First-principles data

1. BiTeTh (P4/nmm): DFT-PBEsol twice the first moment of the Eliashberg function α²F(ω) 27 meV², ω_ln 9.2 meV
2. Cr₂MnO₆ (P-31m): r2SCAN+U highest magnetic moment on any atom 2.96 μ_B, magnetization 0.98 T, absolute DOS spin polarization at E_F 100 %, FM stabilisation energy against the most favourable competing order 22.9 meV per magnetic atom
3. verneite (Al₂Ca₃F₁₄Na₂): r2SCAN+rVV10 lowest zone-center optical phonon frequency 87 cm-1, highest zone-centre vibrational frequency including the LO shift 691 cm-1
4. AuBe₁₂ (I4/mmm): PBE, from the Fermi surface direction-averaged plasma frequency 4.52 eV
5. Br₅CsLa₂ (I4/mcm): r2SCAN+rVV10 E_f -2.05 eV/atom
6. F₆GaK₂Li (Fm-3m): DFT-r2SCAN ρ_calc 3.59 g/cm³, decomposition energy ΔE_d (compound minus competing phases) -33 meV per atom, E_coh per atom 4.26 eV/atom
7. hawleyite (CdS): GW (G0W0 from PBE) calculated bandgap 1.93 eV; vs experiment: band gap 2.4 eV (zincblende, 300 K, direct)
8. BiGa₃Ni₂ (R-3m): DFT-r2SCAN shear modulus μ 21 GPa, Young's modulus of elasticity 54 GPa
9. As₃CuK₃Zn₂ (P-62m): the learned potential PET-MAD, at its own relaxed structure and not DFT's MLIP equilibrium volume V_0 25.60 Å^3/atom, MLIP formation energy of the MLIP-relaxed structure -0.501 eV/atom, energy relative to competing phases after MLIP-only relaxation 48 meV per atom
10. La₂MnNiO₆ (P6₃/mmc): r2SCAN+rVV10 magnetic moment 0.00 μ_B/atom; vs experiment: La2MnNiO6 (P21/c): net moment 0.495 μB/atom (roughly, at 5 K, from the saturation magnetisation, on a polycrystal)
11. KLi2WO3F3 (Immm): r2SCAN+rVV10 calculated bandgap 4.43 eV
12. FeGaMnSe₄ (I-4): DFT-r2SCAN magnetic moment 0.00 μ_B/atom
13. Pt3Si (I4/mcm): DFT-r2SCAN spectral bandwidth of optical hyperbolicity 0.00 eV, CIELAB chroma C*_ab 4, L* 79, redness (a*) -1, yellowness (b*) 4, smallest principal plasma frequency ħω_p 2.24 eV
14. Fr4Sn2S5 (Cm): DFT-r2SCAN ρ_calc 4.82 g/cm³, decomposition energy ΔE_d (compound minus competing phases) 20 meV per atom
15. CdCrO₄ (I4₁/amd): DFT-PBE ρ_calc 4.69 g/cm³, decomposition energy ΔE_d (compound minus competing phases) 63 meV per atom, E_coh per atom 4.44 eV/atom; vs experiment: CdCrO4 (phase not stated): density 4.5 g/cm³
16. CdHgSe₂ (P3m1): SevenNet-l3i5 (machine-learned potential) volume per atom 30.4 Å^3/atom